Calculated properties

## Ag3Cu2Se4 in P-1
r²SCAN results
average volume per atom: 21.9 Å³ per atom

## BaCu4As2 in R-3m
r2SCAN+rVV10 results
average volume per atom: 17.6 Å³ per atom
experiment: volume = 18.09 Å³/atom (diffraction)

## Ni2Al in C2/m
r²SCAN results
average volume per atom: 11.2 Å³ per atom

## MnHfCl6 in R-3
r2SCAN+U+rVV10 results
average volume per atom: 23.7 Å³ per atom

## Sr4Si2O7F2 in P2_1/c
r²SCAN results
average volume per atom: 15.6 Å³ per atom

## layered hexagonal MgMoN2
PET-OMat-S (machine-learned potential) results
average volume per atom: 9.8 Å³ per atom
experiment: volume = 9.68 Å³/atom (298 K, diffraction)

## SrIrNi in Imma, uniaxially strained by -1.6% along [100]
r²SCAN results
average volume per atom: 17.7 Å³ per atom

## CaLaPdPt in Amm2
r²SCAN results
average volume per atom: 24.1 Å³ per atom

## InTaSe4 in P2/c
r²SCAN results
average volume per atom: 25.0 Å³ per atom

## CsRb2TaSe4 in I-42m
PBEsol results
average volume per atom: 36.4 Å³ per atom

## D024 ZrPt3
r²SCAN results
average volume per atom: 16.3 Å³ per atom
experiment: ZrPt3 (Pm-3m): volume = 15.88 Å³/atom (diffraction)

## La4InN in Cmcm
r²SCAN results
average volume per atom: 29.1 Å³ per atom

## W2MoAu2Si5 in P4/nmm
r²SCAN results
average volume per atom: 14.8 Å³ per atom

## In5NSb4 in I-4
PBEsol results
average volume per atom: 29.5 Å³ per atom

## Pt6Ag2Zn in Fmmm, under biaxial strain of +3.6% in the (001) plane
HISS results
average volume per atom: 15.7 Å³ per atom

## B2PSb in R3m
PET-OMAD-S (machine-learned potential) results
average volume per atom: 14.6 Å³ per atom